C7H8ClCuN3O2 in P-1
functional: r2SCAN+rVV10
atomic volume: 10 Å^3/atom
observed: volume 10.04 Å³/atom (193 K, diffraction)

B1 In1 S3 in R-3
functional: HSE06
calculated energy band gap: 0.7 eV

hexagonal Re (10-10)/TiO2 (101) (P4_2/mnm)
functional: r2SCAN+rVV10
shortest interfacial contact distance: 1.96 Å
interface dipole: -0.00209 eV

Y3RhGa3Ge2 in P-62m
functional: r²SCAN
bulk modulus: 96 GPa